Compound	Symmetry	measured	Theory	Remark	Result
beryllium telluride (BeTe)	F-43m, #216	linear thermal expansion coefficient 7.66 10⁻⁶/K (zinc blende, 300 K)	PET-OMAD-S (machine-learned potential)	-	average linear thermal expansion coefficient at room temperature 6.987 ppm/K; mode-averaged Grüneisen parameter at room temperature 0.794; Cp at room temperature 41.26 J/(mol K); S at 298.15 K 53.28 J/(mol K)
rock salt lanthanum phosphide (LaP)	Fm-3m, #225	heat capacity 44.36 J/(mol K) (single crystal, 300 K, relaxation calorimetry)	PBEsol	-	average linear thermal expansion coefficient at room temperature 8.833 ppm/K; mode-averaged Grüneisen parameter at room temperature 1.406; Cp at room temperature 47.78 J/(mol K); S at 298.15 K 67.18 J/(mol K)
silicon-I (Si)	-	linear thermal expansion coefficient 2.6 10⁻⁶/K (diamond structure, 298 K), Grüneisen parameter 0.44 (single crystal, 300 K), heat capacity 20 J/(mol K) (diamond, 300 K), standard entropy 18.81 J/(mol K) (298 K)	PBEsol	-	average linear thermal expansion coefficient at room temperature 2.276 ppm/K; mode-averaged Grüneisen parameter at room temperature 0.388; Cp at room temperature 19.97 J/(mol K); S at 298.15 K 19.64 J/(mol K)
zinc-blende CdTe	F-43m	linear thermal expansion coefficient 4.9 10⁻⁶/K (zincblende, average), Grüneisen parameter -0.85 (limit T to 0 K, from thermal data), heat capacity 50.4 J/(mol K) (cubic), standard entropy 100 J/(mol K) (single crystal, 298 K)	PBEsol	-	average linear thermal expansion coefficient at room temperature 5.445 ppm/K; mode-averaged Grüneisen parameter at room temperature 0.576; Cp at room temperature 48.84 J/(mol K); S at 298.15 K 94.88 J/(mol K)
Ga	Cmce	linear thermal expansion coefficient 18 10⁻⁶/K (orthorhombic (oC8), 298 K), Grüneisen parameter 1.45 (orthorhombic, 293 K), heat capacity 26.3 J/(mol K) (orthorhombic), standard entropy 40.88 J/(mol K) (α, orthorhombic, 298 K)	PET-OMAD-S (machine-learned potential)	-	average linear thermal expansion coefficient at room temperature 20.82 ppm/K; mode-averaged Grüneisen parameter at room temperature 1.692; Cp at room temperature 24.84 J/(mol K); S at 298.15 K 41.70 J/(mol K)
rubidium superoxide (RbO2)	I4/mmm, #139	-	PET-OMAD-S (machine-learned potential)	doubtful	average linear thermal expansion coefficient at room temperature 49.38 ppm/K; linear thermal expansion coefficient perpendicular to the c axis at room temperature 61.44 ppm/K; linear expansion coefficient α∥c at room temperature 25.27 ppm/K; mode-averaged Grüneisen parameter at room temperature 2.114; Cp at room temperature 71.85 J/(mol K); S at 298.15 K 109.65 J/(mol K)
zinc blende gallium(III) arsenide (GaAs)	-	linear thermal expansion coefficient 5.7 10⁻⁶/K (zincblende), Grüneisen parameter 0.75 (high-temperature value, thermal expansion), heat capacity 50.6 J/(mol K) (zincblende, 300 K), standard entropy 64.2 J/(mol K) (zincblende, 298.15 K)	PET-OMAD-S (machine-learned potential)	-	average linear thermal expansion coefficient at room temperature 6.406 ppm/K; mode-averaged Grüneisen parameter at room temperature 0.716; Cp at room temperature 46.88 J/(mol K); S at 298.15 K 67.52 J/(mol K)
face-centered cubic lithium metal (Li)	-	Li (Im-3m): linear thermal expansion coefficient 45 10⁻⁶/K (298 K), Grüneisen parameter 0.95 (295 K, from measured thermal expansion and compressibility); Li (bcc, Im-3m): heat capacity 24.77 J/(mol K) (293.15 K); Li (cubic, Im-3m): standard entropy 29 J/(mol K)	PBEsol	-	average linear thermal expansion coefficient at room temperature 35.82 ppm/K; mode-averaged Grüneisen parameter at room temperature 0.785; Cp at room temperature 23.46 J/(mol K); S at 298.15 K 26.55 J/(mol K)
rock-salt CaTe	Fm-3m	standard entropy 80.8 J/(mol K) (298 K)	PBEsol	-	average linear thermal expansion coefficient at room temperature 15.57 ppm/K; mode-averaged Grüneisen parameter at room temperature 1.479; Cp at room temperature 49.22 J/(mol K); S at 298.15 K 80.98 J/(mol K)
AlIn3Sb4	P-43m	-	PET-OMAD-S (machine-learned potential)	-	average linear thermal expansion coefficient at room temperature 6.108 ppm/K; mode-averaged Grüneisen parameter at room temperature 0.659; Cp at room temperature 191.60 J/(mol K); S at 298.15 K 331.04 J/(mol K)
fcc calcium (Ca)	-	linear thermal expansion coefficient 22.3 10⁻⁶/K (α, fcc, 273 to 673 K, average over range), Grüneisen parameter 1.2, heat capacity 25.2 J/(mol K) (273 to 373 K, mean over range), standard entropy 41.59 J/(mol K) (single crystal, 298 K)	PET-OMAD-S (machine-learned potential)	-	average linear thermal expansion coefficient at room temperature 20.96 ppm/K; mode-averaged Grüneisen parameter at room temperature 1.117; Cp at room temperature 24.82 J/(mol K); S at 298.15 K 41.76 J/(mol K)
rock salt lithium iodide (LiI)	-	linear thermal expansion coefficient 59.4 10⁻⁶/K (300 K), Grüneisen parameter 2.19 (NaCl structure, from thermal data), heat capacity 51 J/(mol K) (298 K), standard entropy 85.7 J/(mol K) (298 K)	LDA	-	average linear thermal expansion coefficient at room temperature 41.35 ppm/K; mode-averaged Grüneisen parameter at room temperature 1.992; Cp at room temperature 51.14 J/(mol K); S at 298.15 K 80.42 J/(mol K)